Simulation summary

| formula | symmetry | case | lab value | functional | remark | result |
|---|---|---|---|---|---|---|
| wurtzite CdS | P63mc | at 1.5 GPa | CdS (P63mc) at ambient pressure: linear thermal expansion coefficient = 4.2 10⁻⁶/K (300 to 343 K) | PBEsol | doubtful | average linear CTE at 300 K 1.770 ppm/K |
| NaCl-type ScBi | - | - | - | PBEsol | doubtful: the k-mesh, or the interpolation on it, may be too coarse | average linear CTE at 300 K 12.22 ppm/K; mode-averaged Grüneisen parameter at T = 300 K 1.555 |
| rock-salt ZrC | #225 | at 1.5 GPa | ZrC (Fm-3m) at ambient pressure: linear thermal expansion coefficient = 6.73 10⁻⁶/K (293 to 1373 K) | PET-OMAD-S (machine-learned potential) | - | average linear CTE at 300 K 4.277 ppm/K; mode-averaged Grüneisen parameter at T = 300 K 1.182 |
| fcc Ba | - | - | Ba (Im-3m): linear thermal expansion coefficient = 18 10⁻⁶/K (350 K), Grüneisen parameter = 0.9 (298 K, approximate) | PBEsol | doubtful | average linear CTE at 300 K 16.68 ppm/K; mode-averaged Grüneisen parameter at T = 300 K 0.567 |
| tetragonal Cd2TeSe | #115 | - | - | PBEsol | doubtful | average linear CTE at 300 K 4.470 ppm/K |
| fcc La | Fm-3m | - | La (P63/mmc): Grüneisen parameter = 1 (approximate); La (α, hexagonal, P63/mmc): linear thermal expansion coefficient = 5 10⁻⁶/K | PBE | doubtful | average linear CTE at 300 K 5.920 ppm/K; mode-averaged Grüneisen parameter at T = 300 K 0.379 |
| rock-salt RbCl | - | at 2 GPa | RbCl (Fm-3m) at ambient pressure: linear thermal expansion coefficient = 36 10⁻⁶/K (300 K); RbCl (rock salt, Fm-3m) at ambient pressure: Grüneisen parameter = 1.609 (295 K) | PBEsol | doubtful | average linear CTE at 300 K 21.93 ppm/K; mode-averaged Grüneisen parameter at T = 300 K 1.364 |
| beta-HgS | - | - | linear thermal expansion coefficient = 7.7 10⁻⁶/K (zincblende, 300 K) | PBEsol | doubtful | average linear CTE at 300 K 2.837 ppm/K; mode-averaged Grüneisen parameter at T = 300 K 0.336 |
| rhombohedral CaCN2 | #166 | - | - | PBEsol | doubtful: the k-mesh, or the interpolation on it, may be too coarse | average linear CTE at 300 K 9.140 ppm/K; linear thermal expansivity normal to the c-axis at 300 K 13.48 ppm/K; c-axis coefficient of thermal expansion (CTE) at 300 K 0.457 ppm/K; mode-averaged Grüneisen parameter at T = 300 K 0.958 |
| HgCdSeTe | Pmm2 | - | - | PBEsol | doubtful | average linear CTE at 300 K 4.036 ppm/K |
| cubic Li | #229 | - | linear thermal expansion coefficient = 47.1 10⁻⁶/K (300 K) | PBEsol | doubtful | average linear CTE at 300 K 35.54 ppm/K |
| tetragonal PbTiO3 | - | - | linear thermal expansion coefficient = -4.5 10⁻⁶/K (298 to 623 K) | PBEsol | doubtful | average linear CTE at 300 K 0.269 ppm/K |
| tetragonal CdHgTe2 (cadmium mercury telluride) | #115 | - | - | PBEsol | doubtful | average linear CTE at 300 K 5.484 ppm/K |
| tetragonal In4P3Bi | #121 | - | - | PBEsol | doubtful: differences from other cells or methods may come from unequal k-meshes, smearings or other settings | average linear CTE at 300 K 4.324 ppm/K; mode-averaged Grüneisen parameter at T = 300 K 0.529 |